Simulation summary

Calculations on Tl4Ba3O5 [R-3m] with r2SCAN+rVV10 yield a net spin moment of 0.0 μB per atom.

With vdW-DF-cx, we obtain for cotunnite-type CaCl2 [Pnma] a ρ of 2.74 g/cm³. Experiment gives CaCl2 (hydrophilite, Pnnm) a density of 2.15 g/cm³.

With DFT-PBEsol, we obtain for In2TeSe2 [Cc, #9] a ρ of 5.51 g/cm³.

With DFT-r2SCAN, we obtain for PbAlO(BO3) [Pnma] (temperature: 300) a maximum directional lattice thermal conductivity at room temperature from the Boltzmann transport equation with r2SCAN of 6.42 W/m-K, an average LTC at room temperature excluding isotope scattering, from r2SCAN Boltzmann transport calculations of 5.16 W/m-K, a four-phonon scattering rate of heat-carrying phonons normalized to their total rate at room temperature (Boltzmann equation, r2SCAN functional) of 4 % and a thermal-conductivity-weighted median phonon mean free path at room temperature from r2SCAN BTE calculations of 40.1 nm.

Calculations on ThCI [C2/m, #12] with r2SCAN+rVV10 yield a ρ of 7.69 g/cm³, a formation energy with respect to competing phases of -102 meV/atom, a cohesive energy per atom of 6.20 eV atom⁻¹ and a N(EF) of 0.27 per eV per atom.

Calculations on sodium cadmium phosphide (NaCdP) [Pnma, #62] with DFT-r2SCAN yield a mean atomic volume of 21 Å^3/atom.

Calculations on Ga2SrAs2O7 [R32, #155] with DFT-r2SCAN yield a vertical energy spacing from the valence band edge to the next band below of 0.64 eV, a minimum energy separation to the next conduction band for states near the CBM of 0.77 eV, a minimum VB1–VB2 splitting over states near the VBM of 0.02 eV, an absolute CBM offset between spin channels of 0.00 eV and an absolute VBM offset between spin channels of 0.00 eV.

Calculations on Cs2K2Ti3F12 [R-3m] with r2SCAN+U (remark: the magnetic order is undecided) yield a largest atomic magnetic moment of 1.41 μ_B, a saturation magnetisation μ_0M_s of 0.15 T and a min(E_non-FM) − EFM of 0.0 meV per magnetic atom.

With DFT-PBEsol, we obtain for HfSn intermetallic [P213, #198] a formation energy of -0.3 eV atom⁻¹.

Calculations on cubic antiperovskite Na3HTe (carriers: holes) with full matrix elements in PBEsol, on HSE06's bands yield a hole mobility calculated with full matrix elements of 7 cm²/Vs.

With optB86b-vdW, we obtain for alpha-B [R-3m] (-1% biaxial strain in the (0001) plane) a mean atomic volume of 7 Å^3/atom. Measurements on unstrained B (R-3m) find a volume of 7.32 Å³/atom (diffraction).

Calculations on K2Pt2Zn intermetallic [Ibam, #72] with DFT-PBE yield a formation energy of 0.0 eV atom⁻¹.

Calculations on CsSnBi intermetallic [P63mc, #186] with DFT-HSE06 yield a calculated minimum vertical gap between the valence and conduction bands of 0.34 eV, a ρ of 5.80 g/cm³ and a formation energy with respect to competing phases of 10 meV/atom.

With DFT-r2SCAN, we obtain for nickel beryllium boride (NiBeB) [Pnma, #62] a ρ of 5.63 g/cm³, a cohesive energy per atom of 5.03 eV atom⁻¹ and a N(EF) of 0.39 per eV per atom.

Calculations on rocksalt scandium mononitride with WC yield a mean atomic volume of 11 Å^3/atom. Experiment gives it a volume of 10.94 Å³/atom (diffraction).

Calculations on Cs2TeO3 [P-3] with DFT-HSE06 yield a calculated electronic band gap of 4.7 eV.

With HSE06@PBE, we obtain for a sheet of SnGeBi4Te8 [C2/m, #12] (2 monolayers) a calculated direct band gap of 0.872 eV.

Calculations on titanium gallium hydride (Ti5Ga3H) [P63/mcm, #193] with a learned potential, Reuss's bound at 300 K, on a structure that the potential relaxed and DFT didn't yield a bulk modulus in the Reuss approximation at room temperature computed with a machine-learned force field of 120.6 GPa.

Calculations on zinc indium selenide [P-42m, #111] with r2SCAN+rVV10 yield a formation energy of -0.7 eV atom⁻¹.

Calculations on L12 Ni3Ge [Pm-3m, #221] with DFT-PBEsol yield a K0 of 217 GPa.

Calculations on MnRhIr intermetallic [P4mm, #99] (double counting: fixed, kelvin: 600) with PBEsol+DMFT at 600 K with a fixed double counting yield a magnetic-ion character at the poorer band edge in DMFT, set to 0 if gapless or if a wide band determines the gap of 0.0 %.

Calculations on elpasolite-type N2H8NaFeF6 with DFT-r2SCAN yield a largest atomic magnetic moment of 4.01 μ_B, a saturation magnetisation μ_0M_s of 0.00 T and a min(E_non-FM) − EFM of -1 meV per magnetic atom.

With DFT-r2SCAN, we obtain for lanthanum gallium nitride (LaGaN2) [I-42d, #122] a calculated electronic band gap of 2.3 eV.

With DFT (LDA), we obtain for a (100)-oriented ε-InAu3 surface (9.4-Å-thick slab) a calculated electronic band gap of 0.0 eV.

Calculations on CdCl2-type CdBr2 [R-3m] with vdW-DF3-opt2 yield a mean atomic volume of 29 Å^3/atom.

With DFT-r2SCAN, we obtain for NiCuAl2 intermetallic [P4/mmm, #123] a lowest ω_opt(Γ) (< 0 if imaginary) of 157.2 1/cm, an e-ph resistivity at room temperature (I ∥ ab) of 5.529 μΩ cm, a phonon contribution to the c-axis resistivity at room temperature of 6.074 μΩ cm, an electron-phonon coupling parameter of 0.229 and an electronic mean free path at room temperature of 23.20 nm.

With DFT-r2SCAN, we obtain for KCu2H3O10Se2 [C2/m, #12] a ρ of 3.95 g/cm³, a formation energy with respect to competing phases of -16 meV/atom and a cohesive energy per atom of 3.71 eV atom⁻¹.

Calculations on SeO3Cl2 [Cm, #8] with DFT-HSE06 yield a calculated electronic band gap of 4.2 eV.

With DFT-r2SCAN, we obtain for double perovskite ScLiK2F6 an electronic contribution to the dielectric constant of 2.15, a minimum optical vibrational frequency of 62 1/cm, a frequency of the highest optical mode at the Γ point (LO–TO splitting included) of 576 1/cm and a Pekar factor 1/ε∞ − 1/ε_0 of 0.350.

Calculations on thallium antimonide (Tl3Sb) [R-3c, #167] with anisotropic Eliashberg theory in r2SCAN yield an anisotropic Migdal–Eliashberg critical temperature Tc calculated with r²SCAN of 3.9 K.

With RPBE, we obtain for Ir/Re/Ru(0001), 80 °C, 100 Pa (remark: counted from water less hydrogen) an energy of O(ads) of 1.29 eV.

Calculations on gamma''-Ni3Nb with DFT-r2SCAN yield a N(E) within ~0.2 eV of EF of 0.387 states/eV per atom and a Fermi velocity averaged over the Fermi surface of 4.303 10⁵ m/s.